Formula	Space group	Case	measured	Theory	Remark	Result
AgBi<sub>2</sub>PtO<sub>6</sub>	R3	-	-	r2SCAN meta-GGA	-	field gradient Vzz (Ag) 8.09 ×10²¹ V/m²; field gradient's asymmetry (Ag) 0.00
BaZn<sub>3</sub>(BO<sub>3</sub>)<sub>2</sub>F<sub>2</sub>	P-3	(10-10)-oriented surface, ZnF (out of ZnBF) termination above O, B (out of ZnBF) and O, from the bulk band edges	-	HSE06 hybrid DFT	-	surface ionization energy 8.58 eV
La<sub>2</sub>AgAuSi<sub>2</sub>	P-6m2	-	-	HSE06 hybrid DFT	-	calculated band gap 0.00 eV
Sr<sub>2</sub>MgTaO<sub>6</sub>	Fm-3m	-	-	HSE06 hybrid DFT	-	calculated gap of one spin 6.17 eV
germanium(IV) sulfide (GeS<sub>2</sub>)	P4<sub>2</sub>/nmc	hole transport	-	r2SCAN with spin–orbit coupling	-	highest power factor over relaxation time (300 K) 33 ×10¹⁰ W/(m K² s); highest power factor over relaxation time (600 K) 64 ×10¹⁰ W/(m K² s); highest power factor over relaxation time (900 K) 89 ×10¹⁰ W/(m K² s)
CdI2-type silicon disulfide	-	-	-	vdW-DF-cx	-	calculated band gap 1.33 eV
Zr2NiPd	Amm2	-	-	r2SCAN meta-GGA	-	bulk modulus 148 GPa
BaSrMgAs<sub>2</sub>	Cmc2<sub>1</sub>	at a temperature of 600 K	-	r2SCAN+rVV10	-	frequency below which heat is carried (50%) 39 cm-1; frequency below which heat is carried (90%) 99 cm-1
MnZr<sub>3</sub>S<sub>8</sub>	R-3m	-	-	r2SCAN+rVV10	-	barrier to sliding 1.97 meV/Å²; barrier to sliding, at the harder gap if there are two 1.97 meV/Å²
quartz (silicon dioxide)	P3<sub>2</sub>21	conduction electrons	-	HSE06 with spin–orbit coupling	-	Seebeck coefficient at 600 K (doping 1e+18 per cm³) -493 μV/K; Seebeck coefficient at 600 K (doping 1e+19 per cm³) -297 μV/K; Seebeck coefficient at 600 K (doping 1e+20 per cm³) -123 μV/K
Na<sub>3</sub>Ba<sub>3</sub>AsSb<sub>2</sub>	P-62m	-	-	MS1	-	volume 34.1 Å³/atom
SnPbSb2O4Cl2	Amm2	-	-	DFT-LDA	-	volume 17.5 Å³/atom
Al<sub>4</sub>BAs<sub>4</sub>Sb	R3m	-	-	SevenNet-0 (machine-learned potential)	-	lowest optical phonon at the zone centre (negative if imaginary) 39.31 cm⁻¹
Cs<sub>3</sub>NbSe<sub>4</sub>	Pnma	-	volume 39.27 Å³/atom (293 K, diffraction)	r2SCAN+rVV10	-	volume 38.8 Å³/atom
Sr<sub>2</sub>Ag<sub>2</sub>Ge	C2/c	-	-	r2SCAN meta-GGA	-	states at the Fermi level 0.14 per eV per atom
Rb<sub>2</sub>K<sub>2</sub>OBr<sub>2</sub>	I4/mmm	(100)-oriented surface, 10.3 Å thick	-	HSE06 hybrid DFT	-	calculated band gap 2.05 eV
YRhBi	P-62m	-	-	r2SCAN meta-GGA	-	electrons per atom (filled shells, Y 4d) 2.0; band centre from the Fermi level (filled shells, Y 4d) -2.59 eV; electrons per atom (filled shells, Rh 4d) 8.5; band centre from the Fermi level (filled shells, Rh 4d) -2.38 eV; electrons per atom (filled shells, Bi 6s) 1.6; band centre from the Fermi level (filled shells, Bi 6s) -11.70 eV
La<sub>6</sub>RhSb<sub>2</sub>	P-62m	-	-	r2SCAN+rVV10	-	plasma frequency 1.77 eV; rms Fermi velocity 2.02 ×10⁵ m/s; resistivity times mean free path 34.8 ×10⁻¹⁶ Ω m²; lowest plasma frequency 1.67 eV; highest plasma frequency 1.95 eV; resistivity times mean free path along best axis 28.3 ×10⁻¹⁶ Ω m²
barium holmium tantalate (Ba<sub>2</sub>HoTaO<sub>6</sub>)	Fm-3m	-	-	HSE06 hybrid DFT	4f levels left out	calculated band gap 4.98 eV
Gd<sub>2</sub>Ti<sub>2</sub>O<sub>7</sub>(100) (Fd-3m)/MgSiN<sub>2</sub>(010) (Pna2<sub>1</sub>) interface	-	-	-	r2SCAN+rVV10 with HSE06 band edges	4f levels left out	valence offset (film less substrate) -1.99 eV; conduction offset (film less substrate) -3.09 eV
Ti<sub>2</sub>FeIr<sub>2</sub>CuAl<sub>2</sub>	P-4m2	-	-	r2SCAN meta-GGA	-	states at Fermi level with spin-orbit coupling 0.48 per eV per atom; cohesive energy with spin-orbit coupling 5.47 eV/atom
LiI·2H<sub>2</sub>O	P-1	-	-	r2SCAN+rVV10	-	hole mass (at 11° from [1−11]) 3.0 m_e; hole mass (at 23° from [10−1]) 5.2 m_e; hole mass (at 11° from b) 18 m_e
Sr5O(PO4)3	P63/m	-	-	r2SCAN meta-GGA	-	hole mass (in the ab plane) 20 m_e; hole mass (along c) 8.7 m_e
LaFeO<sub>2</sub>(O<sub>2</sub>)	P-1	-	-	r2SCAN+U	-	electrons per atom (filled shells, O 2p) 4.6; band centre from the valence band top (filled shells, O 2p) -2.89 eV
CaSnO<sub>2</sub>S	P4mm	-	-	r2SCAN meta-GGA	-	distance to the next valence band 0.00 eV
Pnma Ca2Sn(101) on I4/m CsAgO(100)	-	-	-	r2SCAN+rVV10 with HSE06 band edges	-	valence offset (film less substrate) 2.90 eV; conduction offset (film less substrate) 0.54 eV
ScTl<sub>2</sub>InCl<sub>6</sub>	R3	-	-	AM05	-	volume 31.9 Å³/atom
Hf<sub>2</sub>Mo<sub>2</sub>C<sub>3</sub>	C2/m	-	-	r2SCAN meta-GGA	-	magnetic moment 0.00 μB/atom
Co<sub>5</sub>SiB<sub>2</sub>	I4/mcm	(102)-oriented surface	-	r2SCAN meta-GGA	-	work function 4.86 eV
NaSbTe2	R-3m	-	NaSbTe2 (alloy, Fm-3m): band gap 0.47 eV	HSE06 hybrid DFT	-	calculated band gap 1.17 eV
Lu<sub>2</sub>Cu<sub>2</sub>O<sub>5</sub>	Pna2<sub>1</sub>	-	-	r2SCAN meta-GGA	-	bulk over shear modulus 2.37; longitudinal sound speed 5.15 km/s; transverse sound speed 2.68 km/s; mean sound speed 2.99 km/s; Debye temperature 384 K; minimum lattice thermal conductivity 1.1 W/(m K)
Na3Ba3P2Sb	P-62m	-	-	PET-OMat-S (machine-learned potential)	-	lowest optical phonon at the zone centre (negative if imaginary) 53.08 cm⁻¹